Simulation summary

When rhombohedral NaYS2 (space group R-3m) is calculated with DFT (r2SCAN), the atomic volume is 22.6 A^3/atom. When it is measured, the volume is 22.49 Å³/atom (302 K, diffraction).
We ran optB86b-vdW on IrTeBr (space group P213) and found that its theoretical density is 9.85 g cm⁻³ and its D(EF) is 0.935 per eV per atom.
When Al-site Pb in tetragonal LaAlO3 (space group I4/mcm) (1 in 8) is calculated with DFT (PBE) (remark: doubtful: it includes the strain energy of another functional's geometry), the substitutional energy is 9.16 eV.
We ran r2SCAN+U+rVV10 on Ca2FeSeCl4 (space group P-1) and found that its maximum atomic magnetic moment μ_max is 3.43 μB and its volume magnetization μ0M is 0.00 T.
When orthorhombic KOCN (space group Ima2) is calculated with r2SCAN+rVV10, the theoretical density is 2.18 g cm⁻³ and the cohesive energy is 5.19 eV atom⁻¹.
We ran DFT (PBEsol) on trigonal ZrSiC2 (space group P3m1) (-3% biaxial strain in the (0001) plane) and found that its atomic volume is 12.8 A^3/atom.
We ran DFT (r2SCAN) on L12 YbIn3 and found that its atomic volume is 24.4 A^3/atom. Experiment gives YbIn3 (Pm-3m) a volume of 24.51 Å³/atom (diffraction).
We ran r2SCAN+rVV10 on triclinic Ba2P2PoS5 (space group P-1) and found that its formation energy from the elements is -1.24 eV atom⁻¹.
When Ni2Te2BrCl (space group Pmm2) is calculated with r2SCAN+rVV10, the theoretical density is 6.03 g cm⁻³, the formation energy with respect to competing phases is 120 meV atom⁻¹, the cohesive energy is 3.40 eV atom⁻¹ and the D(EF) is 0.38 per eV per atom.
We ran DFT (r2SCAN) on trigonal TaMoCN (space group P3m1) and found that its formation energy from the elements is -0.51 eV atom⁻¹.
We ran DFT (PBEsol) on the (100) surface of Ag2In5 (space group C2/m) (10.0 Å film) (remark: doubtful: the cells may differ in a second way, such as a distortion that only some of them made, so their differences needn't come from the stated change) and found that its E_surf is 0.51 J/m2.
We ran hybrid DFT (HSE06) on monoclinic Na2Sm3O(BO3)3 (space group Cm) (remark: 4f levels left out) and found that its calculated bandgap energy is 4.99 eV.
When Pb(OH)Cl·2H2O (space group P21) (no spin) is calculated with r2SCAN+rVV10, the calculated direct gap Eg^dir is 3.63 eV.
When monoclinic AgBi2VO6 (space group Cc) is calculated with DFT (r2SCAN), the theoretical density is 7.25 g cm⁻³, the formation energy with respect to competing phases is 31 meV atom⁻¹ and the cohesive energy is 4.51 eV atom⁻¹.
We ran PET-OMat, quasi-harmonic to first order, on a structure that the potential relaxed and DFT didn't on tetragonal BaRhSi3 (space group I4mm) and found that its average linear thermal expansion coefficient at 300 K (machine-learning potential) is 9.7 10⁻⁶/K, its average linear CTE (300–1000 K, MLIP) is 10.4 10⁻⁶/K, its Grüneisen γ (300 K, ML potential) is 1.35, its thermal pressure coefficient at 300 K from a machine-learning potential is 2.64 MPa/K, its lattice thermal expansion coefficient (1/a)(da/dT) at 300 K with an ML potential is 14.1 10⁻⁶/K and its αb (300 K, MLIP) is 14.1 10⁻⁶/K.
We ran hybrid DFT (HSE06) on CsMgH3 (space group R-3m) and found that its calculated direct gap Eg^dir is 4.33 eV.
When alpha-LaC2 (+2% biaxial strain in the (001) plane) is calculated with DFT (PBEsol), the electronic DOS in a window of about ±0.2 eV centered on the Fermi energy is 0.345 states/eV per atom, the ⟨vF⟩ is 7.206 10⁵ m/s, the intraband plasma frequency ωp (isotropic average) is 5.659 eV, the ab-plane unscreened plasma frequency is 5.144 eV, the c-axis unscreened plasma energy is 6.570 eV and the (ρλ)_avg over directions is 12.42 10⁻¹⁶ Ω m².
We ran r2SCAN+rVV10 on monoclinic BaCuN (space group C2/c) and found that its formation energy from the elements is -0.52 eV atom⁻¹.
When cubic Ag (space group Fm-3m) is calculated with BLYP, the atomic volume is 19.3 A^3/atom. When Ag (Fm-3m) is measured, the volume is 17.06 Å³/atom (diffraction).
We ran r2SCAN+rVV10 on hexagonal YCuSi (space group P63/mmc) and found that its calculated bandgap energy is 0.00 eV.
We ran derived from G0W0 with the Bethe-Salpeter equation (from r2SCAN) on cubic RbKSe (space group F-43m) and found that its calculated absolute difference between the optical band gap and 3.1 eV is 0.20 eV.
When monoclinic FeV2Se4 (space group C2/m) is calculated with DFT (r2SCAN), the theoretical density is 5.81 g cm⁻³, the formation energy with respect to competing phases is 29 meV atom⁻¹, the cohesive energy is 4.25 eV atom⁻¹ and the D(EF) is 0.20 per eV per atom.
When hexagonal Sr3ZrBi5 (space group P63/mcm) is calculated with r2SCAN+rVV10, the theoretical density is 8.13 g cm⁻³, the formation energy with respect to competing phases is 48 meV atom⁻¹, the cohesive energy is 3.49 eV atom⁻¹ and the D(EF) is 0.54 per eV per atom.
When cubic Mg3NF3 (space group Pm-3m) (+2.4% biaxial strain in the (111) plane, other dimensions held) is calculated with HSE06@PBE, the calculated minimum vertical band gap is 4.817 eV.